DFT results

Within r2SCAN+rVV10, RuSn2 in I4/mcm, tetragonal is found to have a cell volume per atom of 19.4 Å^3/atom. Experimentally, it has a volume of 19.37 Å³/atom (diffraction).
Within r2SCAN+rVV10, Tl3Ag2CuTe3 in P-62m, hexagonal is found to have a density of 8.12 g/cm³, an E_coh per atom of 2.97 eV atom⁻¹ and a density of states at the Fermi level of 0.055 per eV per atom.
Within r2SCAN+U, gamma-MnO(OH) in P21/c is found to have a G of 70 GPa and a Young's modulus of elasticity of 174 GPa.
Within hybrid DFT (HSE06), ZrI3 in Pnnm is found to have a calculated energy band gap of 1.08 eV.
hexagonal diiron phosphide was studied in DFT (PBEsol), where its magnetic moment per atom equals 0.97 μB per atom. When it is measured, the saturation moment per atom is 0.98 μB (single crystal, 4.2 K, magnetization along the principal axes).
RbMnF6 in P-1 was studied in r2SCAN+U, where its ΔH_f equals -2.40 eV atom⁻¹.
Within DFT (PBE), tetragonal lead titanate in P4mm, tetragonal (under biaxial strain of -1% in the (001) plane) (remark: doubtful: it relaxed to a cell whose proportions differ from the given one's by over 8%) is found to have a cell volume per atom of 14.0 Å^3/atom. When unstrained PbTiO3 (P4mm) is measured, the volume is 12.68 Å³/atom (298 K, diffraction).
Within r2SCAN+rVV10, ordered KScSe1.5S0.5 in P2_1/m, monoclinic is found to have a hole Fröhlich coupling constant α of 1.51, a large-polaron binding energy E_p (holes) of 53.6 meV, an average LO phonon energy of 35 meV and an ε_static (polaron model input) of 13.1.
(C8H12N2)(Br2) in Immm was studied in r2SCAN+D4, where its calculated energy band gap equals 2.63 eV.
Within DFT (PBE), Mn3Co3Si2 in Im-3m, cubic is found to have a maximum magnetic moment on an individual atom of 2.31 μB, a saturation magnetisation μ_0M_s of 0.00 T, an absolute value of the spin polarization at E_F of 0.0 % and a ferromagnetic stabilization energy relative to the lowest competing magnetic order of -39 meV per magnetic atom.
Within DFT (r2SCAN), potassium bromide in P6_3/mmc, hexagonal is found to have a density of 2.73 g/cm³, a formation energy ΔE_cp relative to the most competing phases of 26 meV/atom and an E_coh per atom of 3.05 eV atom⁻¹. As measured, KBr (NaCl structure, Fm-3m) has a cohesive energy of 2.94 eV per atom. As measured, KBr (cubic, Fm-3m) has a density of 2.74 g/cm³ (single crystal, 298 K).
β-tin(110) surface (6.3 Å thick) was studied in DFT (PBEsol) (remark: doubtful), where its mean density of states in a window of roughly ±0.2 eV centred on E_F equals 0.932 states/eV per atom.